Calculated properties

We ran PBEsol on O3-NaRhO2 (space group R-3m) (-3% biaxial strain in the (0001) plane) and found that its lowest optical phonon at the zone centre (negative if imaginary) is 182.7 cm⁻¹, its mean lattice thermal conductivity at 300 K is 38.81 W/(m K), its lattice thermal conductivity across the c axis at 300 K is 53.59 W/(m K), its lattice thermal conductivity along the c axis at 300 K is 9.245 W/(m K) and its mean lattice thermal conductivity at 300 K with a single isotope of each element is 38.86 W/(m K). We ran optB88-vdW on a 2D sheet of BiScSe2Te (space group R3m) (2 layers) and found that its cleavage energy is 0.5 J/m². When a (100) thin film of Y2O3 (about 11 Å thick, with S for the outermost O) is calculated with r²SCAN, the ionization potential is 5.6 eV. In experiments on unstrained VH2 (Fm-3m), the volume is 6.49 Å³/atom (diffraction). We ran vdW-DF-cx on γ-VH2 (-1.5% biaxial strain in the (001) plane) and found that its volume is 6 Å³ per atom. When ordered CuTe0.6Se0.4 (space group Pmmn) is calculated with r2SCAN+rVV10, for the best-conducting or the mean polarisation (remark: above a zero of ε1 at 1.95 eV that is too damped to count), the energy of the lowest plasmon for the best-conducting or the mean polarisation is 17.72 eV. When NaC2O2 (space group P21/c) is calculated with r2SCAN+rVV10, the volume is 12 Å³ per atom. When CaAl2P2 (space group R-3m) is calculated with HSE06, the calculated least direct gap is 2.35 eV. Measurements on BaSnS2 (P21/c) find a volume of 28.57 Å³/atom (diffraction). We ran r2SCAN+rVV10 on BaSnS2 (space group P21/c) and found that its volume is 28 Å³ per atom.